DFT results

Crystal  Symmetry  System  Functional  Remark  Result  experimental value
In1 Te4 Y5  I4/m  -  r2SCAN+rVV10  -  formation energy -1.41 eV/atom  -
C2 Mn1 N2 S2  C2/m  ↑↑↓  PBEsol+SOC  -  largest atomic spin magnetic moment 4.236 Bohr magnetons; largest orbital moment magnitude on any atom 0.001 Bohr magnetons; energy difference ΔE with respect to the FM-initialised solution -77.05 meV per Mn atom  C2 Mn1 N2 S2 (C2/m): ordered moment 4.02 μB (for Mn, 1.5 K, neutron powder diffraction)
Mg2Cd2S3Te  Cmmm  -  PBEsol  -  lattice parameter along the a axis 7.780 Å; lattice constant b 11.02 Å; c-axis lattice parameter 3.865 Å; theoretical density 4.982 g/cm³; nearest-neighbor distance averaged over all atoms 2.693 Å  -
LuICl2  C2/m  -  r2SCAN+rVV10  -  average Lu Bader charge 2.07 e; average I Bader charge -0.62 e; average Cl Bader charge -0.72 e  -
C4 Ta2 Ti1 W1  I-4m2  -  PBEsol  without LO-TO splitting  highest-frequency Γ mode without LO–TO splitting 661 1/cm  -
Ba1 O7 Si2 Zn2  Cmcm  barium-site vacancy, in the growth regime where the defect forms most readily  r2SCAN with HSE06 band edges  further charges may be stable  formation energy (charge -1, Fermi level at VBM) 5.53 eV; formation energy (charge -2, Fermi level at VBM) 7.42 eV  -
Bi2 S5 Sn2  P-3m1  -  r2SCAN+rVV10 and r2SCAN  -  Fröhlich coupling constant α for electrons 0.800; binding energy of the electron polaron 19 meV; polaron effective mass m*p (electron) 0.32 m₀; average longitudinal optical (LO) phonon energy 24 meV  -
Rh1 Sn1 Y1  P-62m  -  r²SCAN  -  average Y Bader charge 1.67 e; average Rh Bader charge -1.42 e; average Sn Bader charge -0.25 e  -
Ag1 Ga1 Ge2 O6  C2/c  -  HSE06  -  computed smallest direct gap 2.91 eV; computed band gap with SOC 2.71 eV  -
Ba1 Bi2 Ca2 O1 Sr1  I4mm  -  PBEsol+D3(BJ)  doubtful: it includes the strain energy of another functional's geometry  formation energy -1.65 eV/atom  -
Ba1 Ge7 Lu6 O24  P21/m  -  r²SCAN  -  frequency ω of the strongest infrared-active mode 715 1/cm; IR intensity of the most intense mode 2882 km/mol; total IR intensity 25340 km/mol; wavenumber of the highest-lying longitudinal polar phonon 964 1/cm  -
Ba3Cu2O5  Immm  -  HSE06  -  computed smallest direct gap 2.78 eV  -
Li1 O6 Sb1 Tl2  R3  -  r²SCAN  -  computed smallest direct gap 1.12 eV; computed band gap with SOC 1.09 eV  -
a-Hf–La–O (18.8 at.% Hf, 17.4 at.% La and 63.8 at.% O)  -  -  r2SCAN+rVV10  a learned potential made the glass  density (d) 7.703 g/cm³; Young's modulus of elasticity 98.7 GPa; avg. CN of cations 6.53; mean bond length 2.307 Å; E_form -3.76 eV/atom  -
palladium monotelluride (10-10) (P63/mmc)/tantalum nitride (100) (Fm-3m) junction  -  -  r2SCAN+rVV10  -  separation work 1.28 J/m²; minimum interfacial distance 2.75 Å; ΔΦ (PdTe relative to TaN) 1.79 eV  -
Ag1 Fr1 P1 S3  C2/m  -  r2SCAN+rVV10  -  ⟨V_Bader⟩(Fr) 40.7 Å^3; ⟨V_Bader⟩(Ag) 27.9 Å^3; ⟨V_Bader⟩(P) 10.8 Å^3; ⟨V_Bader⟩(S) 30.8 Å^3  -
(010) Al2 F2 Ge1 O4 surface  Pnma  top layer F, then AlO, from the bulk band edges  HSE06  -  surface ionization energy 10.90 eV  -
Ir1 S1 Zr3  Cmcm  -  r²SCAN  -  partial DOS of Zr 4d states at EF per eV and Zr atom 0.47; partial DOS of Ir 5d states at EF per eV and Ir atom 0.28; partial DOS of S 3p states at EF per eV and S atom 0.048  -
ordered Cs2K0.5Li0.5GaF6  R-3m  hole-type charge carriers  r2SCAN + spin-orbit coupling  The holes are so heavy that they may hop rather than move in bands, which the calculation assumes  300 K Seebeck coefficient when doped to 1e+18 carriers per cubic centimeter 811 μV/K; 300 K Seebeck coefficient when doped to 1e+19 carriers per cubic centimeter 612 μV/K; 300 K Seebeck coefficient when doped to 1e+20 carriers per cubic centimeter 414 μV/K; 300 K Seebeck coefficient when doped to 1e+21 carriers per cubic centimeter 217 μV/K  -
Br2 F8 Ni1  P-1  -  r2SCAN+rVV10  -  electron effective mass in a direction tilted 7 degrees from the c axis 6.4 m₀; me* at 15° from [11−1] 12 m₀; me* at 13° from [1−10] 29 m₀  -
orthorhombic SiP2  Pnma  -  r2SCAN+rVV10  -  CBM effective mass 0.40 m₀  -
Cu2 Mg1 O1 Si1 Te3  Cm  -  PBEsol  -  formation energy -0.54 eV/atom  -
B1 Mn2 N1  P63/mmc  -  r²SCAN  -  shear modulus 130 GPa; Young's modulus of elasticity 314 GPa  -
Al1 Cu1 Mg1 Te3  P222  -  r2SCAN+rVV10  -  computed electronic band gap 1.33 eV  -